DFT results

With DFT (PBEsol), we obtain for SnCoIrV (F-43m) (at the lattice parameters of MnIrCoSn) a magnetic moment of 0.7 μB per atom.
With MS0, we obtain for NiPt<sub>6</sub>Ru (P4/mmm) a magnetic moment of 0.2 μB per atom.
With r2SCAN meta-GGA, we obtain for YSr<sub>2</sub>F<sub>8</sub> (P-1) a magnetic moment of 0.0 μB per atom.
Calculations on AlCo<sub>2</sub>Hf<sub>2</sub> (Immm) with r2SCAN meta-GGA yield a magnetic moment of 0.0 μB per atom.
Calculations on Ir<sub>7</sub>NiFe<sub>4</sub> (P-3m1) with r2SCAN meta-GGA yield a magnetic moment of 0.1 μB per atom.
With optB88-vdW, we obtain for Pt<sub>3</sub>Fe<sub>2</sub>Mn (P2/m) (remark: not the ground state) a magnetic moment of 1.7 μB per atom.
With r2SCAN meta-GGA, we obtain for K<sub>2</sub>SiN<sub>2</sub> (I-42d) a magnetic moment of 0.0 μB per atom.
With r2SCAN+U, we obtain for PuBa<sub>6</sub>O<sub>8</sub> (Fm-3m) a magnetic moment of 0.3 μB per atom.
With HSE06 hybrid DFT, we obtain for Bi<sub>16</sub>LaSr<sub>7</sub>O<sub>48</sub> (P-31m) a magnetic moment of 0.0 μB per atom.
With HISS, we obtain for Fe<sub>4</sub>PtMn (Cmmm) a magnetic moment of 2.8 μB per atom.
With r2SCAN meta-GGA, we obtain for ordered Hg<sub>0.75</sub>Cd<sub>0.25</sub>Se (Pmn2<sub>1</sub>) a magnetic moment of 0.0 μB per atom.
Calculations on RuZnLiNa<sub>3</sub>O<sub>6</sub> (C2) with r2SCAN meta-GGA yield a magnetic moment of 0.0 μB per atom.
Calculations on RuTiZrPb<sub>3</sub>O<sub>9</sub> (Amm2) (+1.2% (100) biaxial strain) with HSE06 hybrid DFT yield a magnetic moment of 0.1 μB per atom.
Calculations on antiperovskite ZnMn<sub>3</sub>N (Pm-3m) with r2SCAN meta-GGA (remark: the magnetic order is undecided) yield a magnetic moment of 0.0 μB per atom.
Calculations on PuLi<sub>2</sub>NaBr<sub>6</sub> (R3) with r2SCAN+rVV10 yield a magnetic moment of 0.5 μB per atom.
With HSE06 hybrid DFT, we obtain for Al<sub>2</sub>PtRh<sub>2</sub>IrMn<sub>2</sub> (P-4m2) a magnetic moment of 1.2 μB per atom.
With r2SCAN+rVV10, we obtain for MgY<sub>4</sub>S<sub>2</sub> (Cmcm) a magnetic moment of 0.1 μB per atom.
With r2SCAN+rVV10, we obtain for C15H11CuN11 (P-1) a magnetic moment of 0.0 μB per atom.
Calculations on uranium nitride (Fm-3m) with r2SCAN0 (remark: in its own antiferromagnetic order) yield a magnetic moment of 0.0 μB per atom.
With r2SCAN meta-GGA, we obtain for YRh3P (I4mm) a magnetic moment of 0.0 μB per atom.
With r2SCAN+U+rVV10, we obtain for VCdCuO<sub>4</sub> (Cmcm) a magnetic moment of 0.0 μB per atom.
With r2SCAN+rVV10, we obtain for InK<sub>5</sub>Se<sub>4</sub> (Pbca) a magnetic moment of 0.0 μB per atom.
Calculations on NaRb<sub>2</sub>P (P6<sub>3</sub>/mmc) with r2SCAN+rVV10 yield a magnetic moment of 0.0 μB per atom.
In the lab, SnCoMn2 (F-43m) at ambient pressure shows a saturation moment per atom of 0.745 μB (polycrystal, 5 K, SQUID). Calculations on SnCoMn<sub>2</sub> (F-43m) (under 10 GPa pressure) with DFT (PBEsol) (remark: doubtful) yield a magnetic moment of 0.8 μB per atom.
With HSEsol, we obtain for Ir<sub>2</sub>Mn<sub>3</sub>CrTi<sub>6</sub> (Amm2) a magnetic moment of 0.2 μB per atom.
With r2SCAN meta-GGA, we obtain for Ga<sub>4</sub>Mg<sub>4</sub>Sr<sub>5</sub> (I4/m) a magnetic moment of 0.0 μB per atom.
With r2SCAN meta-GGA, we obtain for NaBS2 (R-3c) a magnetic moment of 0.0 μB per atom.
With r2SCAN+U, we obtain for ZrFe<sub>2</sub>Ba<sub>3</sub>O<sub>8</sub> (P-3m1) a magnetic moment of 0.0 μB per atom.
With r2SCAN+U, we obtain for WCrO<sub>4</sub> (Cmmm) a magnetic moment of 0.7 μB per atom.
Calculations on Cd2MnI5Cl (Cm) (+3% uniaxial strain along [100]) with HSE06 hybrid DFT yield a magnetic moment of 0.6 μB per atom.
Calculations on MnYNaBr<sub>6</sub> (P-31c) with r2SCAN+U+rVV10 yield a magnetic moment of 0.0 μB per atom.
With r2SCAN meta-GGA, we obtain for InFe<sub>6</sub>Y<sub>12</sub> (Im-3) a magnetic moment of 0.5 μB per atom.